Simulation summary

BaGeTeO6 (P-6c2) by DFT (r2SCAN) => mean net atomic charge of Ba from Bader analysis 1.71 e, mean net atomic charge of Ge from Bader analysis 2.53 e, mean net atomic charge of Te from Bader analysis 3.41 e, mean net atomic charge of O from Bader analysis -1.27 e
thallium silver mercury chloride (TlAgHgCl5) (C2/c) by r2SCAN+rVV10 => DOS at the Fermi level 0.11 per eV per atom
CsTlSiCl5Br (Imm2) by DFT (r2SCAN) => volume 28.7 A^3/atom
Ta2VO6 (P42/mnm), +3% biaxial strain in the (001) plane, other dimensions held by PBEsol+DMFT (remark: not the ground state) => maximum dynamically screened moment of a d shell in the paramagnetic state 2.911 μ_B, maximum short-time (τ = 0) d-shell moment 3.002 μ_B
Li2LaNpF8 (I-4) by DFT (r2SCAN) => energy above the hull (EAH) 49 meV/atom, cohesive energy 5.46 eV/atom, density ρ 5.53 g/cm^3, formation energy per atom including spin-orbit coupling -3.896 eV/atom
La8MgCu2 intermetallic (C2/m) by DFT (r2SCAN) => formation energy per atom -0.06 eV/atom
wurtzite AlN (P63mc), S on N's site next to interstitial N by hybrid DFT (HSE06) => trap level Et − Ev (0/+1) 1.43 eV, trap depth Ec − Et (0/+1) 4.17 eV
La2O (P4/mmm) by hybrid DFT (HSE06) => calculated band gap Eg 0.00 eV
BaPbOS (Pca21) by r2SCAN+rVV10 => energy above the hull (EAH) 73 meV/atom, cohesive energy 4.61 eV/atom, density ρ 6.19 g/cm^3, formation energy per atom including spin-orbit coupling -1.753 eV/atom
NiI2F2 (Cmmm) by r2SCAN+U+rVV10 => color coordinate L* 70, redness (a*) -5, b* -4, chroma in the CIE L*a*b* colour space 7
magnesium tantalum nitride (Mg2TaN3) (C2/c), negative charge carriers (e⁻) by HSE06 + SOC => S (900 K, doping 1e+18 cm⁻³) -648 μV/K, S (900 K, doping 1e+19 cm⁻³) -450 μV/K, S (900 K, doping 1e+20 cm⁻³) -257 μV/K, S (900 K, doping 1e+21 cm⁻³) -96 μV/K
V4Mo3Ru2 intermetallic (P-3m1), at p = 4 GPa by SOGGA => electronic density of states near the Fermi level (within about 0.2 eV) 0.682 states/eV per atom
NiGeO3 (C2/m) by r2SCAN+U => maximum local moment m_max 1.71 μ_B, μ0M 0.00 T, energy gain of the FM state over the most stable alternative spin configuration -5 meV per magnetic atom
AgPN2 (I-42d), hole transport by HSE06 + SOC => maximum S²σ/τ at 300 K 22 ×10¹⁰ W/(m K² s), maximum S²σ/τ at 600 K 50 ×10¹⁰ W/(m K² s), maximum S²σ/τ at 900 K 64 ×10¹⁰ W/(m K² s)
V12NiGa3 intermetallic (Pmmm) by DFT (r2SCAN) => density ρ 6.87 g/cm^3
In2CrSe4 (Imma) by r2SCAN+rVV10 => site-projected magnetic moment of Cr 3.36 μ_B
YPtSn3 intermetallic (I4mm) by DFT (r2SCAN) => imaginary dielectric function ε2 (interband only) at 3 eV 19, imaginary dielectric function ε2 (interband only) at 5 eV 6.6
BaMg9Pt2 intermetallic (I41/amd) by DFT (r2SCAN) => elastic stiffness C11 77.1 GPa, elastic stiffness C12 48.5 GPa, elastic stiffness C13 24.8 GPa, elastic stiffness C33 85.5 GPa, elastic stiffness C44 19.1 GPa, elastic stiffness C66 18.8 GPa
Na2Sn3 intermetallic (Fdd2) by DFT (r2SCAN) => volume 29.1 A^3/atom
Ca3Pd4In7 intermetallic (C2/m) by DFT (r2SCAN) => ε1 at 633 nm -15, imaginary part of the relative permittivity at 633 nm 17
CaMg6Ag4 (P-6m2) by DFT (r2SCAN) => 4d orbital population per Ag atom (occupied states) 9.9, normalized first moment of the occupied Ag 4d projected density of states about EF -5.38 eV
LiAsO3 (lithium metaarsenate) (C2/c) by DFT (r2SCAN) => bulk modulus divided by modulus of rigidity 1.58, vl 5.11 km/s, transverse elastic wave velocity vt 3.00 km/s, average elastic wave velocity vm 3.32 km/s, TD 437 K, amorphous limit of the lattice thermal conductivity 1.2 W/(m K)
RbKVCl6 (C2) by r2SCAN+U+rVV10 => electron band mass 9.00 m_0
sodium hafnium oxide (Na6HfO5) (I4mm) by DFT (r2SCAN) => energy spacing of the two uppermost valence bands 0.38 eV
manganese cobalt arsenide (MnCoAs) (Pnma), (210)-oriented surface by DFT (r2SCAN) => γ_surf 1.14 J m⁻²
rutile tin dioxide, S(O), at the allowed chemical potentials that minimize its formation energy by r2SCAN with HSE06 band edges (remark: further charges may be stable) => defect formation energy at the valence band maximum (q = +2) 0.43 eV, defect formation energy at the valence band maximum (q = +1) 1.27 eV, defect formation energy at the valence band maximum (q = 0) 2.43 eV
Ba3GeO (I4/mcm) by r2SCAN+rVV10 => dE_g/dP -20.5 meV/GPa, calculated volumetric deformation potential of the energy gap 0.88 eV, calculated logarithmic volume derivative of the minimum direct bandgap 0.88 eV, bulk modulus (K) 42.7 GPa
scandium gold silicide (ScAuSi) (P-6m2) by HSE06 + SOC => S (undoped, 300 K) -3 μV/K, S (undoped, 600 K) -3 μV/K, S (undoped, 900 K) 5 μV/K
Se (selenium) (Cmme) by rVV10 (remark: doubtful: it relaxed to a cell whose proportions differ from the given one's by over 8%) => frequency of the lowest Γ-point optical mode (negative values denote imaginary frequencies) 47.58 1/cm
scandium zinc tin oxide (Sc2ZnSnO6) (R3) by PBEsol+U (remark: doubtful) => directionally averaged hole effective mass (harmonic mean) 2.192 m_0
YF3 (P-3c1) by r2SCAN+rVV10 => volume 11.3 A^3/atom; vs measured: YF3 (Pnma): volume = 11.95 Å³/atom (diffraction)
lanthanum yttrium carbide (LaYC4) (P4/mmm), superlattice with 1/1 periodicity by PET-OMat-S (machine-learned potential) => formation energy per atom -0.23 eV/atom